First-principles data

1. SrCu2Se2 in P-3m1: DFT-r2SCAN V/N 21.0 Å^3/atom
2. nickel aluminum phosphide (Ni8Al2P) in Immm, ε_[100] = +1.2%, uniaxial: DFT-PBEsol V/N 11.2 Å^3/atom
3. cubic PdSe2: DFT-PBEsol V/N 19.4 Å^3/atom; vs experiment: PdSe2 (Pbca): volume = 21.20 Å³/atom (diffraction)
4. yttrium palladium arsenide (YPdAs) in F-43m: DFT-PBEsol V/N 20.8 Å^3/atom
5. Hf3Sn intermetallic in Pm-3n: DFT-r2SCAN V/N 21.6 Å^3/atom
6. LaGeN2F in Cmcm, ε_[100] = -0.8%, uniaxial: PET-OMat-S (machine-learned potential) V/N 16.2 Å^3/atom
7. silver thallium manganese telluride (AgTlMnTe2) in F222: MACE-MPA-0 (machine-learned potential) V/N 29.5 Å^3/atom
8. GdCu(SeO3)2Cl in P-1: r²SCAN+U V/N 15.4 Å^3/atom; vs experiment: volume = 15.25 Å³/atom (diffraction)
9. Pd7In5 in C2/m: DFT-r2SCAN V/N 17.8 Å^3/atom
10. strontium tin nitride (Sr4SnN4) in P-1: DFT-r2SCAN V/N 19.3 Å^3/atom
11. barium gallium tin arsenide (Ba2GaSnAs) in P2_1/m: GAM V/N 39.0 Å^3/atom
12. TaPd6Zn intermetallic in P4/mmm, under 3 GPa: DFT-HSE06 V/N 14.7 Å^3/atom
13. SrNbNO2 in I4cm: optB88-vdW V/N 13.7 Å^3/atom
14. In2Ga2S3Se in P3m1, at 1.5 GPa: rVV10 V/N 24.6 Å^3/atom
15. Sr2NdBiO6 in P21/c: DFT-HSE06 V/N 15.5 Å^3/atom; vs experiment: volume = 15.40 Å³/atom (diffraction)
16. ScAg2 intermetallic in I4/mmm: HSEsol V/N 18.1 Å^3/atom